First-principles data

bcc vanadium metal, +2.25% uniaxial strain along [111], other dimensions held by HISS -> calculated band gap 0.0 eV [experimental value: unstrained V (Im-3m): band gap = 0 eV (a metal, no gap)]
WIr$_5$Al$_4$(110) surface (space group No. 123), 6.2 Å film by r2SCAN+D3(BJ)-ATM -> calculated band gap 0.0 eV
Hg$_5$SeTe$_4$ (space group No. 119), +1.8% shear strain between [001] and [110] by r²SCAN -> calculated band gap 0.0 eV
Tl$_2$TiF$_6$ (space group No. 164) by r²SCAN -> calculated band gap 4.1 eV
PmPuO4 (space group R-3m) by r²SCAN (remark: 4f levels left out) -> calculated band gap 1.1 eV
Ba$_2$SrBeO$_4$ (space group No. 165) by HSE -> calculated band gap 4.4 eV
CuBS2 (space group Pna21) by HSE -> calculated band gap 3.3 eV [experimental value: CuBS2 (I-42d): band gap = 3.61 eV (powder, UV-Vis diffuse reflectance)]
Sr$_7$LaBi$_6$Br$_2$ (space group No. 8) by r2SCAN+rVV10 -> calculated band gap 0.0 eV
GaAl$_2$BSb$_4$ (space group No. 6) by DD-RSH-CAM -> calculated band gap 0.7 eV
Ce$_2$PdSi$_3$ (space group No. 191) by r²SCAN -> calculated band gap 0.0 eV
LaCuOSe (space group P4/nmm) by PBEsol+U -> calculated band gap 1.9 eV [experimental value: band gap = 2.8 eV (direct)]
tetragonal spinel zinc orthogermanate by G0W0 with spin-orbit coupling -> calculated band gap 4.3 eV [experimental value: Zn2GeO4 (willemite, R-3): band gap = 4.6 eV]